Formula; Symmetry; System; experiment; Functional; Remark; Result
Sc₃SbTe₂; R-3m, rhombohedral; element: Te; -; r²SCAN+rVV10, harmonic; -; "ratio of the frequencies just above and just below the lowest phonon gap in r2SCAN (1 for a gapless spectrum) 1.22; zero-point energy (r2SCAN) 27.7 meV per atom; r2SCAN phonon entropy S_ph(298 K) 216.0 J/(mol K); Te phonon band center from r2SCAN 113 1/cm; mean force constant of Te (r2SCAN) 109 N/m; r2SCAN rms vibrational amplitude of Te per Cartesian direction at 0 K 0.0367 Å"
Cr₂C; I4/mcm, tetragonal; same cell size and shape as Cr₂B; -; PBEsol+DMFT; -; Sommerfeld parameter γ 7.617 mJ/(mol K²)
amorphous AlBaOx (Al:Ba = 67:33); -; -; -; r²SCAN+rVV10; a learned potential made the glass; "vibrational entropy at 300 K 2.36 k_B per atom; zero-point energy per atom 76.5 meV per atom"
MoP; P6₃/mmc, hexagonal; -; MoP (P-6m2): Sommerfeld coefficient 2.38 mJ/(mol K²) (from the heat capacity, on a single crystal); PBEsol+DMFT; -; Sommerfeld parameter γ 2.282 mJ/(mol K²)
Ni₂Co₂Ru; C2/m, monoclinic; (001) face, 10.6 Å slab; -; PBEsol+DMFT; -; Sommerfeld parameter γ 75.00 mJ/(mol K²)
Cr₂GeC MAX phase; P6₃/mmc, hexagonal; double counting: fixed, bands: pbesol, kelvin: 600; Cr2GeC (Cr2AlC type, P63/mmc): band gap 0 eV (a metal, no gap), Sommerfeld coefficient 25 mJ/(mol K²) (specific heat); PBEsol+DMFT at 600 K with a fixed double counting, paramagnetic; -; "E_g (DMFT, paramagnetic) 0.0 eV; DMFT mass enhancement 1/Z 1.80; linear specific-heat coefficient γ (DMFT, per f.u.) 17.5 mJ/(mol K²); largest persistent on-site moment along one axis in the paramagnetic DMFT solution 0.75 μ_B; largest equal-time local moment ⟨m_z²⟩^(1/2) from dynamical mean-field theory (DMFT) 2.11 μ_B"
AuLa₅S₄; C2/m, monoclinic; -; -; r²SCAN+rVV10; -; "ΔE_hull 47 meV per atom; energy of cohesion 5.83 eV atom⁻¹; total DOS at the Fermi energy 0.71 per eV per atom; bare electronic specific heat coefficient γ 16.7 mJ/(mol K²); crystal density 6.46 g/cm^3; formation energy with SOC -2.108 eV atom⁻¹"
monoclinic BaCO₃; -; -; BaCO3 (Pnma): standard entropy 112.1 J/(mol K) (298 K); DFT-r2SCAN; -; "vibrational entropy S_vib at T = 50 K 12.5 J/(mol K); vibrational entropy S_vib at T = 100 K 39.5 J/(mol K); vibrational entropy S_vib at T = 200 K 82.5 J/(mol K); vibrational entropy S_vib at T = 298 K 113.0 J/(mol K); vibrational entropy S_vib at T = 600 K 179.0 J/(mol K); vibrational entropy S_vib at T = 1000 K 235.5 J/(mol K)"
AlCr₂; P-3m1, trigonal; (10-10) face, 3.5 Å slab; -; PBEsol+DMFT; -; Sommerfeld parameter γ 8.784 mJ/(mol K²)
OsTe2; Pa-3; -; -; DFT-r2SCAN; -; "ΔE_hull 15 meV per atom; energy of cohesion 4.35 eV atom⁻¹; total DOS at the Fermi energy 0.015 per eV per atom; bare electronic specific heat coefficient γ 0.12 mJ/(mol K²); crystal density 11.07 g/cm^3; formation energy with SOC -0.108 eV atom⁻¹"
Al₂PtIrMg₄; P-6m2, hexagonal; -; -; DFT-r2SCAN; -; "ΔE_hull 3 meV per atom; energy of cohesion 4.01 eV atom⁻¹; total DOS at the Fermi energy 0.44 per eV per atom; bare electronic specific heat coefficient γ 8.32 mJ/(mol K²); crystal density 6.36 g/cm^3; formation energy with SOC -0.651 eV atom⁻¹"
CaPt2InSn; P4/nmm; -; -; DFT-r2SCAN; -; "ΔE_hull 58 meV per atom; energy of cohesion 4.61 eV atom⁻¹; total DOS at the Fermi energy 0.50 per eV per atom; bare electronic specific heat coefficient γ 5.95 mJ/(mol K²); crystal density 9.94 g/cm^3; formation energy with SOC -0.763 eV atom⁻¹"